Computed values

According to r2SCAN+rVV10, orthorhombic IrSr₂P (No. 38) has an energy above hull of 111 meV/atom, a cohesive energy of 4.56 eV/atom, a states at Fermi level of 0.28 per eV per atom, an unenhanced Sommerfeld coefficient of 2.68 mJ/(mol K²), a density of 6.42 g/cm³ and a formation energy with spin-orbit coupling of -0.783 eV/atom.
At the PBEsol+DMFT level, tetragonal Zr₂Rh (No. 140) shows an electronic heat capacity coefficient γ of 10.149 mJ/(mol K²).
At the a learned potential, harmonic, on a structure that the potential relaxed and DFT didn't level, TiSnF6 (P21) shows a ratio of the lowest phonon gap's upper edge to its lower (1 if there is no gap) by a learned potential of 1.09, a zero-point energy by a learned potential of 51.2 meV per atom and a vibrational entropy at 298 K by a learned potential of 221.6 J/(mol K).
According to DFT (r2SCAN), tetragonal Ru₂CaAs₂ (No. 139) has a vibrational entropy (50 K) of 13.0 J/(mol K), a vibrational entropy (100 K) of 47.5 J/(mol K), a vibrational entropy (200 K) of 111.5 J/(mol K), a vibrational entropy (298 K) of 156.0 J/(mol K), a vibrational entropy (600 K) of 240.0 J/(mol K) and a vibrational entropy (1000 K) of 303.0 J/(mol K).
According to r2SCAN+rVV10, amorphous Zr67Ti25Ta8 oxide (remark: a learned potential made the glass) has a vibrational entropy at 300 K of 2.19 k_B per atom and a zero-point energy of 70.6 meV/atom.
At the PBEsol+DMFT level, orthorhombic Pd₃Au (No. 65) shows an electronic heat capacity coefficient γ of 17.704 mJ/(mol K²).
At the DFT (r2SCAN) level, La11Pd4Al9 (Cmmm) shows an energy above hull of 39 meV/atom, a cohesive energy of 4.42 eV/atom, a states at Fermi level of 0.55 per eV per atom, an unenhanced Sommerfeld coefficient of 31.0 mJ/(mol K²) and a density of 5.87 g/cm³.
At the PBEsol+DMFT level, tetragonal PbAl₄Ni (No. 123) shows an electronic heat capacity coefficient γ of 5.508 mJ/(mol K²).
According to PBEsol+DMFT, Ni10Si2SeS3 (Amm2) has an electronic heat capacity coefficient γ of 25.63 mJ/(mol K²).
According to DFT (r2SCAN), Sc6Pd5Al (Cmmm) has an energy above hull of 16 meV/atom, a cohesive energy of 4.85 eV/atom, a states at Fermi level of 0.64 per eV per atom, an unenhanced Sommerfeld coefficient of 18.1 mJ/(mol K²) and a density of 6.30 g/cm³.
At the r2SCAN+rVV10 level, tetragonal In₂Te₃ (No. 109) shows an isochoric heat capacity (50 K) of 67.0 J/(mol K), an isochoric heat capacity (100 K) of 100.5 J/(mol K), an isochoric heat capacity (200 K) of 117.5 J/(mol K), an isochoric heat capacity (298 K) of 121.5 J/(mol K), an isochoric heat capacity (600 K) of 124.0 J/(mol K) and an isochoric heat capacity (1000 K) of 124.5 J/(mol K). When In2Te3 (orthorhombic ordered metal-deficient zinc blende, Imm2) is measured, the heat capacity is 124.7 J/(mol K) (powder, 298.15 K, Tian-Calvet and relaxation calorimetry).
According to DFT (r2SCAN), cubic PtCo₄Mo (No. 216) has an energy above hull of 113 meV/atom, a cohesive energy of 5.04 eV/atom, a states at Fermi level of 1.23 per eV per atom, an unenhanced Sommerfeld coefficient of 17.46 mJ/(mol K²), a density of 11.89 g/cm³ and a formation energy with spin-orbit coupling of -0.001 eV/atom.
At the PBEsol+DMFT level, orthorhombic AlNbHf₂ (No. 63) shows an electronic heat capacity coefficient γ of 7.124 mJ/(mol K²).
According to DFT (r2SCAN), triclinic InCoY₃ (No. 2) has an energy above hull of 99 meV/atom, a cohesive energy of 4.17 eV/atom, a states at Fermi level of 0.61 per eV per atom, an unenhanced Sommerfeld coefficient of 7.15 mJ/(mol K²) and a density of 5.61 g/cm³.
According to PBEsol+DMFT, monoclinic Ni₅Co (No. 10) has an electronic heat capacity coefficient γ of 132.60 mJ/(mol K²).
At the DFT (r2SCAN) level, Hf4Ir7Ga6 (Im-3m) shows an energy above hull of 48 meV/atom, a cohesive energy of 6.21 eV/atom, a states at Fermi level of 0.74 per eV per atom, an unenhanced Sommerfeld coefficient of 29.6 mJ/(mol K²), a density of 15.22 g/cm³ and a formation energy with spin-orbit coupling of -0.779 eV/atom.
At the PBEsol+DMFT level, cubic GaCo₄Y (No. 216) (-2% uniaxial strain parallel to [001]) shows an electronic heat capacity coefficient γ of 85.56 mJ/(mol K²).
According to PBEsol+DMFT, tetragonal Ag₂V₃ (No. 139) has an electronic heat capacity coefficient γ of 13.880 mJ/(mol K²).
According to DFT (r2SCAN), Ti2AgZn3 (P4/mmm) has an energy above hull of 42 meV/atom, a cohesive energy of 2.97 eV/atom, a states at Fermi level of 0.43 per eV per atom, an unenhanced Sommerfeld coefficient of 6.12 mJ/(mol K²) and a density of 7.16 g/cm³.
According to DFT (r2SCAN), monoclinic Hf₅ScP₆ (No. 12) has an energy above hull of 47 meV/atom, a cohesive energy of 6.12 eV/atom, a states at Fermi level of 0.37 per eV per atom, an unenhanced Sommerfeld coefficient of 10.6 mJ/(mol K²), a density of 8.67 g/cm³ and a formation energy with spin-orbit coupling of -1.435 eV/atom.
According to DFT (r2SCAN), hexagonal Ce₄OS₆ (No. 186) has an energy above hull of 12 meV/atom, a cohesive energy of 5.79 eV/atom, a states at Fermi level of 1.32 per eV per atom, an unenhanced Sommerfeld coefficient of 34.2 mJ/(mol K²) and a density of 5.26 g/cm³.
At the DFT (r2SCAN) level, CdO (P63/mmc) shows an isochoric heat capacity (50 K) of 11.8 J/(mol K), an isochoric heat capacity (100 K) of 23.6 J/(mol K), an isochoric heat capacity (200 K) of 37.6 J/(mol K), an isochoric heat capacity (298 K) of 43.4 J/(mol K), an isochoric heat capacity (600 K) of 48.0 J/(mol K) and an isochoric heat capacity (1000 K) of 49.2 J/(mol K). As measured, CdO (Fm-3m) has a heat capacity of 43.43 J/(mol K).
At the DFT (r2SCAN) level, cubic Rh₃YC (No. 221) shows an energy above hull of 8 meV/atom, a cohesive energy of 6.16 eV/atom, a states at Fermi level of 0.09 per eV per atom, an unenhanced Sommerfeld coefficient of 1.10 mJ/(mol K²) and a density of 9.51 g/cm³.
At the PBEsol+DMFT at 600 K with a fixed double counting level, tetragonal Ni₄ScAs₂ (No. 136) shows a magnetic ions' share of the states at the poorer edge of the gap by DMFT, taken as 0 if there is no gap or a wide band sets it of 0.00 % and an electronic heat capacity coefficient by DMFT of 12.25 mJ/(mol K²).